| compound | space group | case | theory | max. atomic spin moment m_s [μ_B] | experiment |
|---|---|---|---|---|---|
| vanadium monotelluride | Cmcm | - | vdW-DF-cx | 2.004 | - |
| Rb2NaMnO4 | P2_1/m | - | DFT (LDA) | 1.345 | - |
| MnSO4 | Cmcm | -3.6% biaxial strain in the (001) plane, other dimensions held | HSEsol | 4.615 | unstrained MnSO4 (Cmcm): ordered moment 4.8 μB (for Mn, 4.2 K, neutron powder diffraction) |
| yttrium orthoferrite | R-3c | - | DFT (r2SCAN) | 4.070 | - |